Computed values

Calculations on F6 In1 Tl1 (space group P3) with DFT-HSE06 yield an average volume per atom of 17 Å³ per atom. With DFT-r2SCAN, we obtain for B4 Mo3 Sc1 (space group Amm2) an average volume per atom of 11 Å³ per atom. Calculations on F8 Ga1 Na2 Zn1 (space group Cmmm) with DFT-r2SCAN yield an average volume per atom of 12 Å³ per atom. Calculations on As1 C1 Mo3 (space group Cmcm) with MACE-MPA-0 (machine-learned potential) yield an average volume per atom of 13 Å³ per atom. Calculations on Co1 Ru1 Ta1 (space group P63/mmc) (+3% uniaxial strain along [0001]) with DFT-r2SCAN yield an average volume per atom of 14 Å³ per atom. Calculations on CsIrO4 (space group I41/a) with DFT-r2SCAN yield an average volume per atom of 22 Å³ per atom. With HISS, we obtain for Mg1 Pb4 Se2 Te3 (space group R3m) an average volume per atom of 31 Å³ per atom. Calculations on Co1 Ga1 Ni3 (space group R-3m) with DFT-r2SCAN yield an average volume per atom of 11 Å³ per atom. With DFT-r2SCAN, we obtain for TiRh2Pd (space group P4/mmm) an average volume per atom of 14 Å³ per atom. With PET-OMat-S (machine-learned potential), we obtain for Ag2PbSiO4 (space group P-6m2) an average volume per atom of 16 Å³ per atom. With r2SCAN+rVV10, we obtain for As1 Bi3 In4 (space group P-43m) an average volume per atom of 35 Å³ per atom. Calculations on Sn2 Ti8 W1 (space group Immm) with DFT-r2SCAN yield an average volume per atom of 18 Å³ per atom. Calculations on LuCoC (space group P42/mmc) with DFT-r2SCAN yield an average volume per atom of 14 Å³ per atom. With DFT (LDA), we obtain for Ag3 Ga2 In1 O6 (space group C2/m) an average volume per atom of 12 Å³ per atom. Calculations on monoclinic Ni3Se4 with MACE-MPA-0 (machine-learned potential) yield an average volume per atom of 17 Å³ per atom. Experimentally, Ni3Se4 (C2/m) has a volume of 16.79 Å³/atom (diffraction). With r2SCAN+rVV10, we obtain for Bi4 Ca1 Mg5 (space group P-3m1) an average volume per atom of 29 Å³ per atom.